DFT results

Zr2CN (P4/mmm) ((1,1) superlattice) was studied in r2SCAN, where its intrinsic resistivity at 300 K equals 14.6 μΩ·cm.

Within r2SCAN, Na2Sr2U3O12 (R-3m) is found to have an atomic volume of 13.5 Å³/atom.

Within r2SCAN, NaLi3(BF4)4 (P2/m) is found to have a mass per unit volume of 2.53 g/cc, a decomposition energy (negative if stable) of 7 meV/atom and a crystal binding energy relative to isolated atoms of 5.03 eV/atom.

PbZnSe2 (P-4m2) was studied in PET-MAD-S 1.6 (machine-learned potential), where its lowest Γ-point phonon frequency excluding acoustic modes (imaginary reported as negative) equals 35.98 cm-1.

V2O3F (Pc) was studied in r2SCAN+U, where its maximum local moment m_max equals 1.44 μB, its magnetization equals 0.57 T and its energetic preference for ferromagnetism over the lowest-lying alternative ordering equals 10 meV per magnetic atom.

Within PBEsol, CdZnTe2 (R3m) is found to have an a-axis lattice constant of 4.432 angstrom, a c-axis lattice parameter of 21.87 angstrom, a mass per unit volume of 5.797 g/cc and an avg. NN distance r_NN of 2.677 angstrom.

Within r2SCAN, Li4FeO5 (I4/m) is found to have a ΔE_f of -1.67 eV/atom.

Within r2SCAN, KLiNiO2 (P4/nmm) is found to have a net spin moment of 0.00 Bohr magnetons per atom.

Within r2SCAN, NbMoSeS2 (P-1) is found to have a mass per unit volume of 5.98 g/cc, a decomposition energy (negative if stable) of 55 meV/atom, a crystal binding energy relative to isolated atoms of 5.09 eV/atom and an electronic density of states at the Fermi level N(E_F) of 0.32 per eV per atom.

Within PBE, LaPt (Cmcm) is found to have a mass per unit volume of 10.84 g/cc, a decomposition energy (negative if stable) of -91 meV/atom, a crystal binding energy relative to isolated atoms of 6.05 eV/atom and an electronic density of states at the Fermi level N(E_F) of 0.73 per eV per atom.

Within r2SCAN+rVV10, Cd2ZnTeO6 (R3) is found to have a net spin moment of 0.00 Bohr magnetons per atom.

Within r2SCAN+rVV10, Th2ReTcAl2 (Cm) is found to have an atomic volume of 19.8 Å³/atom.

AlBP2 (R3m) (+0.8% [0001] uniaxial strain) was studied in PBEsol, where its a-axis lattice constant equals 3.498 angstrom, its c-axis lattice parameter equals 17.99 angstrom, its mass per unit volume equals 2.607 g/cc, its avg. NN distance r_NN equals 2.080 angstrom, its shortest B nearest-neighbour distance equals 1.973 angstrom and its maximum distance from B to its first-shell neighbors equals 2.110 angstrom.

When MnS (Fm-3m) is measured, the Néel temperature is 160 K (α, approximate). Within r2SCAN linear response, Monte Carlo, alabandite (manganous sulfide) (transition: Néel) is found to have a Néel temperature from linear-response theory of 182 K.

Within HSE06, MgZn5O6 (P3m1) is found to have a calculated band-gap energy of 2.77 eV.

CrCoB (Pnma) was studied in r2SCAN, where its atomic volume equals 9.2 Å³/atom.

When unstrained ScRu (Pm-3m) is measured, the volume is 16.43 Å³/atom (diffraction). Within PBEsol, B2 ScRu (-1% equibiaxial strain in (001)) is found to have an atomic volume of 15.7 Å³/atom.

Within r2SCAN, Na2Tl3MnO4 (P1) is found to have a mass per unit volume of 6.91 g/cc, a decomposition energy (negative if stable) of 182 meV/atom and a crystal binding energy relative to isolated atoms of 3.51 eV/atom.

Experiment gives TlInS2 (C2/c) a band gap of 2.2 eV (indirect). Within HSE06@PBE, thallium indium sulfide-III is found to have a calculated band-gap energy of 0.70 eV.

Within r2SCAN+rVV10, PdRuF7 (Imma) is found to have a mass per unit volume of 4.36 g/cc, a decomposition energy (negative if stable) of 13 meV/atom, a crystal binding energy relative to isolated atoms of 3.69 eV/atom and an electronic density of states at the Fermi level N(E_F) of 0.14 per eV per atom.

Ca5Pt3Au2As5 (P-6m2) was studied in r2SCAN+rVV10, where its current spin polarization P (majority minus minority) equals 0.0 %, its root mean square Fermi velocity equals 5.49 10⁵ m/s, its smallest principal value of the plasma frequency tensor equals 1.27 eV, its product of bulk resistivity and electron mean free path equals 20.5 10⁻¹⁶ Ω m², its best-axis ρλ product equals 15.4 10⁻¹⁶ Ω m² and its resistivity times electron mean free path along the axis where the product is largest equals 58.9 10⁻¹⁶ Ω m².

Within QSGW with the vertex, ZrPtSn (F-43m) is found to have a bandgap E_g (QSGW + vertex) of 1.13 eV and a minimum vertical gap E_g,dir at the vertex-corrected QSGW level of 1.89 eV.

Within PET-MAD-S 1.6 (machine-learned potential), Pt2AgZn (Pmmm) (under biaxial strain of +2% in the (100) plane, other dimensions fixed) is found to have an elastic strain energy of 12.68 meV/atom and an average of the two in-plane principal stresses (tension taken as positive) of 6.236 GPa.

Within r2SCAN+rVV10, K2LiInP2 (Ibam) is found to have a ΔE_f of -0.65 eV/atom.